Simulation summary

Crystal & Symmetry & Case & Theory & Remark & Result & measured \\
\hline
monoclinic Mg$_3$Zn$_3$GeO$_8$ & #12 & - & PBEsol & doubtful & hole effective mass (harmonic mean over directions) 0.823 m_e & - \\
stannite Cu$_2$HgGeS$_4$ & - & S-site vacancy, at the allowed chemical potentials that minimize its formation energy & r²SCAN with HSE06 band edges & - & formation energy (charge 0, Fermi level at VBM) 1.03 eV; formation energy (charge -2, Fermi level at VBM) 3.25 eV & - \\
rhombohedral AlVO$_4$ & #148 & - & r²SCAN & - & theoretical density 3.23 g/cc; ΔE vs. competing phases 110 meV/atom; cohesive energy 6.02 eV atom⁻¹ & - \\
Na5IO6 & C2/m & - & the RPA on the volume (on PBEsol's orbitals) & - & volume in the random-phase approximation 12.33 Å³/atom & - \\
rhombohedral Ti$_2$B & #160 & - & HSE06 & doubtful: it includes the strain energy of another functional's geometry & formation enthalpy -0.5 eV atom⁻¹ & - \\
orthorhombic Nb$_3$SiC & #63 & - & r²SCAN & - & bulk elastic modulus 231 GPa & - \\
tetragonal Mg$_2$Rh$_2$AgZn$_5$ & #127 & - & r²SCAN & - & C$_{abs}$/V of a small sphere in water (400–700 nm) 20 μm²/μm³; C$_{abs}$/V of a small sphere in water (700–1350 nm) 3.9 μm²/μm³ & - \\
triclinic SrSb$_2$F$_{12}$ & #2 & Sb antisite on the Sr site & HSE06 & - & (3+/+) defect level above the top of the valence band 1.91 eV; (3+/+) defect level below the bottom of the conduction band 5.33 eV & - \\
film of orthorhombic ScAlO$_3$(100) on tetragonal HfO$_2$(100), lattice match 2 & - & - & r²SCAN+rVV10 & - & interface separation energy 2.27 J/m²; shortest interatomic distance across the interface 1.99 Å; interfacial dipole -0.0492 eV & - \\
CaBi2SnO6 & R3 & - & HSE06 & - & unit-cell edge length a 5.896 Å; lattice constant c 15.00 Å & - \\
rhombohedral RbOsBr$_6$ & #166 & external pressure of 1 GPa & HSE06 & - & cell volume per atom 35 Å³/atom & - \\
CeRu4Sb12 & Im-3 & - & r²SCAN & - & relative change in magnetic moment per unit volumetric strain, (dM/M)/(dV/V) 0.12; bulk modulus (K) 103 GPa & bulk modulus 96.6 GPa (filled skutterudite, single crystal, 4.2 K, ultrasonic phase comparison) \\